First-principles data

r2SCAN predicts that CoFeP2Zr (I-4m2) (remark: metallic, and in good metals electrons carry most of the heat) has a Pugh's ratio B/G of 1.86, a longitudinal sound velocity of 6.89 km/s, a transverse speed of sound of 3.86 km/s, an average sound velocity of 4.29 km/s, a T_Debye of 546 K and a minimum lattice thermal conductivity of 1.5 W/mK.

Measurements on MgS (Fm-3m) find a highest zone-centre phonon of 240 cm⁻¹ (infrared spectroscopy). r2SCAN predicts that wurtzite magnesium sulfide (P63mc) (remark: without LO-TO splitting) has a highest phonon wavenumber at q = 0 (without LO–TO splitting) of 340 cm-1.

r²SCAN+rVV10 with HSE06 band edges predicts that a missing Cu atom (V(Cu)) in copper aluminum ditelluride (I-42d) (in the growth that favours it most) has a defect formation energy at mid-gap of -0.59 eV.

PBEsol predicts that AlO6Pb2Ta (Fm-3m) has a formation enthalpy of -2.28 eV atom⁻¹.

HSE06 gives AsBeHMg (P3m1) (remark: without LO-TO splitting) a highest phonon wavenumber at q = 0 (without LO–TO splitting) of 1571 cm-1.

r2SCAN gives RhSbP (P21/c) an rms vibrational amplitude of Rh in the a direction at 298 K of 0.055 Å, a square root of the b-axis mean-square displacement of Rh at 298 K of 0.055 Å, a Rh c-axis RMS displacement at 298 K of 0.055 Å, an rms vibrational amplitude of Sb in the a direction at 298 K of 0.063 Å, a square root of the b-axis mean-square displacement of Sb at 298 K of 0.061 Å and a Sb c-axis RMS displacement at 298 K of 0.063 Å.

r²SCAN0 predicts that Ca7La2TbYO9 (Cmmm) (remark: 4f levels left out) has a calculated energy gap of 0.00 eV.

r2SCAN gives PdPt4Zn (P-1) an abs(C_Q) for Zn of 6.70 MHz and a Zn NQR frequency ν_NQR (highest line) of 1.94 MHz.